Heat capacity at 300 K: theory against experiment

ferruccite (NaBF4) (Cmcm): calculated: r2SCAN, quasi-harmonic to first order, at constant pressure 114.6 J/(K mol NaBF4) | expt.: 120.3 J/(mol K) (heat capacity, 298.15 K, evaluated compilation); 28.74 cal/(mol K) (heat capacity, 298 K)
LaSe (Fm-3m): calculated: a learned potential, quasi-harmonic to first order, at constant pressure, without any electrons' part, on a structure that the potential relaxed and DFT didn't 49 J/(K mol LaSe) | expt.: 11.757 cal/(mol K) (heat capacity, 298 K)
CeTi2O6 (C2/m): calculated: a learned potential, quasi-harmonic to first order, at constant pressure, on a structure that the potential relaxed and DFT didn't 171.9 J/(K mol CeTi2O6) | expt.: 173 J/(mol K) (heat capacity, 298.15 K, adiabatic calorimetry)
orthorhombic GeS (Pnma): calculated: r2SCAN+rVV10 46.4 J/(K mol GeS) | expt.: 11.424 cal/(mol K) (heat capacity, 298 K)
ThCr2Si2-type BaRh2As2 (I4/mmm): calculated: DFT-r2SCAN 124 J/(K mol BaRh2As2) | expt.: 120 J/(mol K) (heat capacity, tetragonal ThCr2Si2 type, 300 K, heat capacity)
scheelite CaWO4: calculated: DFT-r2SCAN 113.6 J/(K mol CaWO4); DFT-PBEsol 114.6 J/(K mol CaWO4); r2SCAN, quasi-harmonic to first order, at constant pressure 114 J/(K mol CaWO4) | expt.: 27.9 cal/(mol K) (heat capacity, single crystal, 292 to 322 K, constant value given for the temperature range); 113.3 J/(mol K) (heat capacity, tetragonal, 293 K); 114.1 J/(mol K) (heat capacity, single crystal, 298.15 K, adiabatic calorimetry)
YAlO3 (Pnma): calculated: DFT-r2SCAN 91.5 J/(K mol YAlO3); a learned potential, quasi-harmonic to first order, at constant pressure, without any electrons' part, on a structure that the potential relaxed and DFT didn't 90.5 J/(K mol YAlO3); a learned potential, quasi-harmonic to first order, at constant pressure, on a structure that the potential relaxed and DFT didn't 90.5 J/(K mol YAlO3) | expt.: 91.3 J/(mol K) (heat capacity, 298 K, quoted from Aggarwal et al.)
NaHF2 (R-3m): calculated: PET-OMAD-S (machine-learned potential) 71.08 J/(K mol NaHF2); DFT-PBEsol 70.56 J/(K mol NaHF2) | expt.: 75 J/(mol K) (heat capacity, 298 K); 75 J/(mol K) (heat capacity, 298.15 K, evaluated compilation)
Cu3Ti-type Cu3Sn: calculated: r2SCAN, quasi-harmonic to first order, at constant pressure, with the electrons' part, if any 101.2 J/(K mol Cu3Sn); DFT-r2SCAN 101.2 J/(K mol Cu3Sn) | expt.: 101 J/(mol K) (heat capacity, orthorhombic Cu3Ti type)
rock-salt NaI: calculated: DFT (LDA) 51.56 J/(K mol NaI); DFT-PBE 52.82 J/(K mol NaI); DFT-PBEsol 52.16 J/(K mol NaI) | expt.: 52.1 J/(mol K) (heat capacity, 298.15 K, evaluated compilation)
cubic Mg2Si: calculated: r2SCAN, quasi-harmonic to first order, at constant pressure, with the electrons' part, if any 68.4 J/(K mol Mg2Si); DFT-PBEsol 68.55 J/(K mol Mg2Si); DFT (LDA) 68.31 J/(K mol Mg2Si) | expt.: 67.84 J/(mol K) (heat capacity, C1, 298 K); 67.86 J/(mol K) (heat capacity, C1 type, 298 K); 68.01 J/(mol K) (heat capacity, 300 K)
Cu2O (Pn-3m): calculated: DFT-r2SCAN 61.8 J/(K mol Cu2O) | expt.: 63.6 J/(mol K) (heat capacity, 298 K); 63.64 J/(mol K) (heat capacity); 64 J/(mol K) (heat capacity, 298 K)
D03 Fe3Si: calculated: DFT-r2SCAN 94.8 J/(K mol Fe3Si) | expt.: 23.5 cal/(mol K) (heat capacity, 298 K); 98.4 J/(mol K) (heat capacity, 298 K); 98.3 J/(mol K) (heat capacity, 293 K)
rock-salt PbTe (Fm-3m): calculated: DFT-PBEsol 51.06 J/(K mol PbTe); DFT (LDA) 50.76 J/(K mol PbTe); DFT-PBE 52.38 J/(K mol PbTe) | expt.: 50.7 J/(mol K) (heat capacity); 50.6 J/(mol K) (heat capacity, cubic, 298 K); 50.5 J/(mol K) (heat capacity, 298 K)
beta-PbF2: calculated: DFT-PBE 77.58 J/(K mol PbF2); DFT-PBEsol 75.12 J/(K mol PbF2); DFT-r2SCAN 74.82 J/(K mol PbF2) | expt.: 74.28 J/(mol K) (heat capacity, fluorite, 300 K); 73.8 J/(mol K) (heat capacity, cubic, 282 K); 74.266 J/(mol K) (heat capacity, β, 298.15 K)
α-MoO3 (Pnma): calculated: r2SCAN+rVV10 72.8 J/(K mol MoO3) | expt.: 73.64 J/(mol K) (heat capacity, 298.15 K); 17.92 cal/(mol K) (heat capacity, 298 K); 75 J/(mol K) (heat capacity, orthorhombic, 298 K)